First-principles data

crystal & symmetry & system & functional & remark & result & expt. \\
\hline
monoclinic ScAl3N4 & Pm & +3% biaxial strain in the (100) plane & PET-OMat-S+D3(BJ) (machine-learned potential) & - & volume 11.6 Å³ per atom & - \\
Sc4Ru2RhIn & R-3m & - & DFT-r2SCAN & - & colour CIELAB (L*) 72; colour CIELAB (a*) 4; colour CIELAB (b*) 6; colour CIELAB (C*) 7 & - \\
rhombohedral MgCdTeSe & R3m & - & DFT-HSE06 & - & theoretical band gap 1.83 eV & - \\
Ho2SiO4S & Pbcm & - & DFT-r2SCAN & - & formation energy -3.37 eV per atom & - \\
rhombohedral LaPdCuZn & R3m & -3.6% biaxial strain in the (11-20) plane & DFT-PBEsol & - & density of states within about 0.2 eV of the Fermi level 0.554 states/eV per atom; mean Fermi velocity 4.972 10⁵ m/s; mean in-plane stress, positive in tension -5.340 GPa & - \\
tetragonal Ag2Cu2O3 & I4_1/amd & - & DFT-r2SCAN & - & lattice constant a 5.885 Å; lattice constant c 10.72 Å; density 6.994 g/cm³; mean distance to the nearest neighbour 1.969 Å; shortest distance from O to its first shell of neighbours 1.912 Å; longest distance from O to its first shell of neighbours 2.072 Å & a = 5.886, c = 10.687 Å (diffraction) \\
monoclinic Y5HfN6(010) slab & C2/m & Y2N2-terminated, with YHfN2 beneath & DFT-r2SCAN & - & outer atoms move out from slab middle (N) -0.21 Å; outer atoms move out from slab middle (Y) -0.05 Å & - \\
monoclinic benzene (C6H6) & - & at 1 GPa & HSE06+BSE & - & binding energy of the lowest direct exciton 1.883 eV; refractive index at 589 nm with excitons 1.900 & - \\
triclinic Cu4Bi2O & P1 & - & r2SCAN+rVV10 & - & volume 17.5 Å³ per atom & - \\
triclinic FeVMoO7 & P-1 & - & Meep, on r2SCAN+U with the gap of HSE06 & - & wire-grid extinction ratio at 365 nm 0.2 dB; wire-grid transmittance at 365 nm 96 % & - \\
tetragonal VNbO4(001) slab & I4_1/a & 10.1 Å film & HISS & - & magnetic moment 0.33 μB per atom & - \\
orthorhombic MgNb2O6 (magnesium niobate) & Pbcn & substitutional tungsten impurity at the niobium site & DD-RSH-CAM & further charges may be stable & transition level above valence band (+1/0) 4.36 eV; transition level below conduction band (+1/0) 2.17 eV; transition level above valence band (0/-1) 5.19 eV; transition level below conduction band (0/-1) 1.35 eV; transition level above valence band (-1/-3) 5.71 eV; transition level below conduction band (-1/-3) 0.83 eV & - \\